## hexagonal RbLuMg3Se5 [P63mc]
DFT-r2SCAN results
mean atomic volume: 27.7 Å³/atom

## orthorhombic CuBS2 [Pca21]
r2SCANh results
mean atomic volume: 14.1 Å³/atom

## Sr2CrTaO6 [I4/m]
DFT-PBE results
mean atomic volume: 12.5 Å³/atom

## Ta3SeBr7 [P3m1]
r2SCAN+rVV10 results
mean atomic volume: 25.7 Å³/atom

## rhombohedral Sc2RhZn3 [R-3m]
DFT-r2SCAN results
mean atomic volume: 16.2 Å³/atom

## orthorhombic Ba3In2Ge2 [Immm]
DFT-r2SCAN results
mean atomic volume: 34.7 Å³/atom

## tetragonal Cu2HgF8 [I422]
r2SCAN+rVV10 results
mean atomic volume: 12.9 Å³/atom

## hexagonal HfPtCu [P-62m]
DFT-r2SCAN results
mean atomic volume: 16.4 Å³/atom

## ZrTiN2 [R-3m]
DFT-r2SCAN results
mean atomic volume: 10.8 Å³/atom

## monoclinic Ca(NH2)2 [C2/m]
r2SCAN+rVV10 results
mean atomic volume: 9.2 Å³/atom

## cubic ZrV2O7 [Pa-3]
DFT-HSE06 results
mean atomic volume: 17.5 Å³/atom

## anatase HfO2 [I41/amd]
MACE-MPA-0 (machine-learned potential) results
mean atomic volume: 14.2 Å³/atom
experimental value: HfO2 (P21/c): volume = 11.53 Å³/atom (diffraction)

## rhombohedral BAlP2 [R3m]
TPSS results
mean atomic volume: 16.1 Å³/atom

## rhombohedral Pb3Ta4O13 [R3m]
r2SCAN+rVV10 results
mean atomic volume: 14.7 Å³/atom

## rhombohedral Ti2CN [R-3m], (0001) in-plane biaxial strain of +3%
DFT-PBE results
mean atomic volume: 10.3 Å³/atom

## hexagonal ScIrSn [P-62m]
DFT-r2SCAN results
mean atomic volume: 18.8 Å³/atom

## NbSiC2 [P3m1]
r2SCAN+D3(BJ)-ATM results
mean atomic volume: 12.2 Å³/atom

## tetragonal CuBeSi [P4/nmm]
DFT-r2SCAN results
mean atomic volume: 11.6 Å³/atom

## rhombohedral AlBNAs [R3m], -1% strain applied along the [0001] axis
PET-OMAD-S+D3(BJ) (machine-learned potential) results
mean atomic volume: 12.0 Å³/atom

## cubic Rh2CdIn [Fm-3m]
DFT-r2SCAN results
mean atomic volume: 16.3 Å³/atom

## tetragonal SrCaO2 [P4/mmm]
DFT (LDA) results
mean atomic volume: 14.9 Å³/atom

## zinc-blende BeS [F-43m]
DFT-PBEsol results
mean atomic volume: 14.1 Å³/atom

## MoTaW2 [P4/mmm]
LAK results
mean atomic volume: 16.9 Å³/atom

## face-centered cubic Pd, +1.2% strain applied along the [001] axis
MEAM (force field) results
mean atomic volume: 14.7 Å³/atom
experimental value: unstrained Pd (Fm-3m): volume = 14.71 Å³/atom (diffraction)

## B2 PdCu, external pressure of 20 GPa
CHGNet 0.3.0 (machine-learned potential) results
mean atomic volume: 12.4 Å³/atom
experimental value: PdCu (Pm-3m) at ambient pressure: volume = 13.34 Å³/atom (diffraction)

## tetragonal KNa2Mg2H7 [I4/mmm]
rev-vdW-DF2 results
mean atomic volume: 12.6 Å³/atom

## Li4Ba3As4 [Immm]
DFT-HSE06 results
mean atomic volume: 24.1 Å³/atom

## MgPb4SnSe5S [Pm]
DFT (LDA) results
mean atomic volume: 26.1 Å³/atom

## K2UO4 [I4/mmm]
DFT-r2SCAN results
mean atomic volume: 17.8 Å³/atom
experimental value: volume = 17.62 Å³/atom (diffraction)

## zinc blende ZnS, external pressure of 6 GPa
r2SCAN+D3(BJ) results
mean atomic volume: 18.0 Å³/atom
experimental value: ZnS (F-43m) at ambient pressure: volume = 19.78 Å³/atom (diffraction)

## FeSi-type PtAl, external pressure of 3 GPa
DFT-r2SCAN results
mean atomic volume: 14.3 Å³/atom

## orthorhombic TlAl2AsO6 [Cmcm]
r2SCAN+rVV10 results
mean atomic volume: 13.7 Å³/atom